Calculations on Zn2Te3O8 (space group C2/c, no. 15) with GW (G0W0 from r2SCAN) yield a computed Eg of 5.4 eV. Experiment gives Zn2Te3O8 (C2/c) a band gap of 3.75 eV (single crystal, optical absorption).

With HSE06, we obtain for MgBeSn2As4 (space group I-4, no. 82) a computed Eg of 1.2 eV.

With GW (G0W0 from r2SCAN), we obtain for Ca6ZrS8 (space group Fm-3m) a computed Eg of 3.9 eV.

Calculations on Y8SiTe4Se3 (space group R-3m, no. 166) with HSE06 yield a computed Eg of 0.0 eV.